First-principles data

compound & space group & case & theory & remark & result & experimental value \\
\hline
MnPd2Pt5 & I4/mmm & - & r2SCAN & - & field gradient Vzz (Mn) -0.52 ×10²¹ V/m²; field gradient's asymmetry (Mn) 0.00; quadrupole coupling size (Mn) 4.16 MHz; highest NQR line (Mn) 1.25 MHz; field gradient Vzz (Pd) 0.13 ×10²¹ V/m²; field gradient's asymmetry (Pd) 0.00 & - \\
Pd2In2Al & P-3m1 & - & r2SCAN & - & field gradient Vzz (In) -9.56 ×10²¹ V/m²; field gradient's asymmetry (In) 0.00; quadrupole coupling size (In) 178 MHz; highest NQR line (In) 29.7 MHz; field gradient Vzz (Al) 4.28 ×10²¹ V/m²; field gradient's asymmetry (Al) 0.00 & - \\
CeCu2Ge2 & I4/mmm, #139 & - & r2SCAN & - & plasma frequency 3.22 eV; rms Fermi velocity 4.69 ×10⁵ m/s; resistivity times mean free path 22.9 ×10⁻¹⁶ Ω m²; lowest plasma frequency 2.93 eV; highest plasma frequency 3.36 eV; resistivity times mean free path along best axis 21.6 ×10⁻¹⁶ Ω m² & CeCu2Ge2 (I4/mmm): plasma energy 5.28 eV (film, 295 K, FTIR transmission up to 7000 cm-1) \\
Cs2ZrI2Br4 & I4/mmm & - & r2SCAN+rVV10 & - & mean electron mass 1.60 electron masses & - \\
alpha-quartz SiO$_2$ & P3$_2$21 & point defect Bi$_\text{Si}$ & HSE06 & - & transition level above valence band (+1/0) 1.93 eV; transition level below conduction band (+1/0) 5.88 eV; transition level above valence band (0/-1) 3.41 eV; transition level below conduction band (0/-1) 4.40 eV & - \\
tetragonal ordered CaGa$_{0.5}$Al$_{0.5}$ & P4/mmm & - & r2SCAN & - & states at the Fermi level 0.43 per eV per atom & - \\
monoclinic RbTl$_2$WCl$_8$ & P2/m & - & HSE06 & - & sizes of the largest moments within atomic spheres (W) 0.62 μB & - \\
rhombohedral KAuBr$_2$ & R-3m & - & r2SCAN+rVV10 & - & electrons per atom (filled shells, K 3p) 6.0; band centre from the valence band top (filled shells, K 3p) -12.26 eV; electrons per atom (filled shells, Au 5d) 9.7; band centre from the valence band top (filled shells, Au 5d) -1.38 eV; electrons per atom (filled shells, Br 4p) 5.6; band centre from the valence band top (filled shells, Br 4p) -1.80 eV & - \\
tetragonal CaNiRuGa$_2$ & I-4m2 & - & r2SCAN & - & interband ε2 (0.5 eV) 33; interband ε2 (0.75 eV) 30; interband ε2 (1 eV) 49; interband ε2 (1.25 eV) 38; interband ε2 (1.5 eV) 26; interband ε2 (2 eV) 17 & - \\
HfTiPt2Se8 & C2 & sheet, 2 layers & PBEsol & doubtful: the k-points may have missed a band edge, or a crossing of bands & surface electron affinity 4.78 eV & - \\
cubic CuInAl$_4$O$_8$ & F-43m & point defect In$_\text{Al}$[0], 56-atom cell, from the pure elements & r2SCAN & - & defect formation energy 4.25 eV & - \\
tetragonal TmZnSn$_2$ (001) surface & P4/nmm & Tm termination above Sn & r2SCAN & - & work function 3.27 eV & - \\
Zr2Pd3Zn2 & C2/m & - & r2SCAN & - & mean Bader charge (Zr) 1.68 e; mean Bader charge (Pd) -1.07 e; mean Bader charge (Zn) -0.08 e & - \\
Fr5AgO2Te & P4/mmm & - & r2SCAN+rVV10 & - & mean electron mass 0.44 electron masses & - \\
orthorhombic FeCo$_5$ & Cmmm & - & r2SCAN & - & elastic constant (C44) 130 GPa; elastic constant (C55) 160 GPa; elastic constant (C66) 129 GPa & - \\
trigonal RbNaCdF$_6$ & P312 & +1.5% shear strain between [11-20] and [0001] & r2SCAN & - & lowest optical phonon at the zone centre (negative if imaginary) 36.68 cm⁻¹ & - \\
zircon-type YAsO$_4$ & I4$_1$/amd & point defect V$_\text{O}$ & r2SCAN with HSE06 band edges & further charges may be stable & transition level above valence band (+2/+1) 1.73 eV; transition level below conduction band (+2/+1) 4.39 eV; transition level above valence band (+1/0) 1.81 eV; transition level below conduction band (+1/0) 4.30 eV & - \\
ScNiF6 & P-1 & on the lattice of ScPtF6 & PBEsol & doubtful: the cell isn't fully relaxed & net moment 0.12 μB per atom & - \\
monoclinic CuPO$_3$ & C2/m & - & r2SCAN & - & volume 13.8 Å³ per atom & - \\
Hf2Ir & I4/mmm & - & optPBE-vdW & - & lowest optical phonon at the zone centre (negative if imaginary) 107.6 cm⁻¹ & - \\
BaAgBiSe3 & P21/m & - & HSE06 & - & mean distance from Se to its 5 nearest neighbours 3.035 Å & - \\
Na2ZrS3 & C2/m & - & r2SCAN shifted to the HSE06 gap & - & onset of direct absorption at 1 per μm 3.14 eV; calculated onset above band gap 0.43 eV; onset of direct absorption at 10 per μm 3.25 eV; direct absorption at 589 nm 0.00 per μm; efficiency of an ideal solar cell 0.5 μm thick by direct absorption 2.9 % & - \\
monoclinic Sr$_2$BN$_2$I & P2$_1$/m & at 600 K & r2SCAN & - & lattice thermal conductivity (a) 0.71 W/(m K); lattice thermal conductivity (c) 0.62 W/(m K) & - \\
ZnO & P3m1 & - & HSE06 & - & calculated smallest direct gap 2.319 eV & ZnO (P63mc): band gap 3.4 eV (298 K) \\